Al$_2$C$_2$Ca [P$\bar{3}$m1, #164], at 2 GPa
functional: M06-SX
theoretical E$_g$^dir: 2.948 eV

MgO$_2$Zn [P6$_3$mc, #186], at 3 GPa
functional: DSH
theoretical E$_g$^dir: 4.936 eV
measured: MgO2Zn (alloy, P63mc): band gap = 4.5 eV (film)

AsK$_4$Na$_2$P [P$\bar{6}$m2, #187], on the lattice of K4Na2PSb
functional: HSE
theoretical E$_g$^dir: 0.646 eV

AsIn$_5$Sb$_4$ [Cm, #8]
functional: HSE
theoretical E$_g$^dir: 0.208 eV

HfS$_2$Se$_2$Sn [P$\bar{3}$m1, #164], -0.5% biaxial strain in the (0001) plane
functional: PBE0
theoretical E$_g$^dir: 2.311 eV

B2AsSb [P-4m2], -0.75% uniaxial strain along [001]
functional: HSE
theoretical E$_g$^dir: 1.463 eV

Cd3MgSTe3 [R3m]
functional: HSE
theoretical E$_g$^dir: 1.347 eV

Cu$_2$KO$_4$P [I$\bar{4}$2m, #121]
functional: HSE
theoretical E$_g$^dir: 2.780 eV

LaAuSe2 [C2/m]
functional: GW (G0W0 from r2SCAN)
theoretical E$_g$^dir: 2.091 eV

cooperite (PtS), +1.5% shear strain between [110] and [001]
functional: HSE
theoretical E$_g$^dir: 1.763 eV
measured: unstrained PtS (P42/mmc): optical gap = 0.8 eV (298 K)

CdZnSeTe [Pmm2]
functional: GGA-PBEsol
theoretical E$_g$^dir: 0.501 eV

HfS$_5$SeSn$_2$ [Cm, #8], at 0.5 GPa
functional: r2SCANh
theoretical E$_g$^dir: 1.941 eV

Br$_4$CsCu$_2$Li [I222, #23]
functional: HSE
theoretical E$_g$^dir: 4.292 eV

HKS [P2$_1$/m, #11], +1.2% biaxial strain in the (001) plane
functional: HSE
theoretical E$_g$^dir: 4.330 eV

K2NiF4-type Ca$_2$O$_4$Si [I4/mmm, #139]
functional: GGA-PBEsol
theoretical E$_g$^dir: 5.050 eV

Pb5SSe2Te2 [R3m]
functional: GGA-PBEsol
theoretical E$_g$^dir: 0.380 eV

BiScTe3 [R3m], sheet, 1 layer
functional: GW (G0W0 from r2SCAN)
theoretical E$_g$^dir: 1.002 eV

Ag$_2$Br$_6$GeSn [R3, #146]
functional: r2SCAN+SOC
theoretical E$_g$^dir: 2.856 eV

HfN$_2$Zn [P3m1, #156]
functional: GW (G0W0 from r2SCAN)
theoretical E$_g$^dir: 3.560 eV

Pb$_3$SnTe$_4$ [R$\bar{3}$m, #166]
functional: HSE
theoretical E$_g$^dir: 0.937 eV

CuNO$_3$ [R$\bar{3}$c, #167]
functional: HSE
theoretical E$_g$^dir: 2.059 eV
hole conductivity effective mass (directional harmonic mean): 3.241 m_e

K2TlAsBr6 [R3], on the lattice of K2TlAsCl6
functional: DSH
theoretical E$_g$^dir: 2.056 eV

AlGa$_5$N$_7$Y [R3m, #160]
functional: DFT-LDA
theoretical E$_g$^dir: 0.660 eV

B$_2$O$_3$PbS$_3$Zr [P1, #1]
functional: GGA-PBEsol
theoretical E$_g$^dir: 2.392 eV

Al$_2$GaN$_4$Sc [P4mm, #99]
functional: HSE
theoretical E$_g$^dir: 1.899 eV

CdMgSe$_2$ [P2$_1$/m, #11]
functional: evGW0@r2SCAN
theoretical E$_g$^dir: 2.168 eV